DFT results

According to rev-vdW-DF2, rhombohedral Ti2BCl2 (R-3m, #166) has an interlayer slip barrier per unit area of 0.89 meV/Å² and a sliding barrier ΔE_slide (larger value if there are two inequivalent gaps) of 0.89 meV/Å².
According to phonons alone in r2SCAN, at 300 K, tetragonal Pd5HgSb (P4/mmm, #123) has an electron MFP at 300 K from r²SCAN of 18.4 nm.
According to r2SCAN, trigonal MoPN (P3m1, #156) has a net spin moment of 0.0 Bohr magnetons per atom.
According to r2SCAN, orthorhombic Sr2YAgSe4 (Cmmm, #65) has a mass density of 5.13 g/cm³, an energy relative to competing phases of 67 meV atom⁻¹ and a cohesive energy Ec of 4.43 eV atom⁻¹.
According to PBEsol, rhombohedral InScO3 (R32, #155) (remark: doubtful) has a mh* (harmonic average over directions) of 1.371 m_0.
At the r2SCAN level, tetragonal NiIr4 (I4/m, #87) shows a G-modulus of 186 GPa and a Young's modulus E of 472 GPa.
At the MACE-MPA-0+D3(BJ) (machine-learned potential) level, a nanosheet of monoclinic CdBiO2Cl (P21/m, #11) (1-layer) shows a cleaving energy of 0.9 J/m2.
As measured, unstrained NbGa3 (I4/mmm) has a volume of 15.69 Å³/atom (diffraction). According to PBE, TiAl3-type NbGa3 ((001) biaxial strain, ε = +1.5%) has a V/N of 17 Å³ per atom.
According to HSE06, tetragonal CdInGaTe4 (I-4, #82) has a computed E_gap of 1.9 eV.
According to r2SCAN, cubic Zr3CdO (Pm-3m, #221) has a mass density of 7.40 g/cm³, an energy relative to competing phases of 87 meV atom⁻¹, a cohesive energy Ec of 5.36 eV atom⁻¹ and a D(EF) of 0.98 per eV per atom.
At the r2SCAN level, TlBiSe2 (R3m) shows a net spin moment of 0.0 Bohr magnetons per atom.
According to HSE06+D3, orthorhombic Cu3Ga3Te2I8 (C222, #21) has a computed Eg (direct) of 2.33 eV, a mass density of 5.45 g/cm³ and an energy relative to competing phases of 6 meV atom⁻¹.
According to r2SCAN, tetragonal WCrO4 (P-421m, #113) ((110) biaxial strain, ε = +3%) has a maximum local spin moment of 2.409 μ_B.
According to r2SCAN, tetragonal AcBiTe (I4/mmm, #139) (face: (0 0 1)) has a surface energy of the most stable (001) termination of 0.37 J/m2 and a work function Φ of the (001) surface (lowest-energy termination) of 5.19 eV.
According to PBEsol, rhombohedral ScInAlGaO6 (R3, #146) ((0001)-plane biaxial strain: -2.25%, cell clamped out of plane) (remark: doubtful) has a mh* (harmonic average over directions) of 2.449 m_0 and an average in-plane stress (tensile positive) of -12.51 GPa.
At the PBEsol level, zinc-blende BP (F-43m) shows a maximum zone-centre phonon frequency ω_max of the modelled cell of 811.6 cm⁻¹.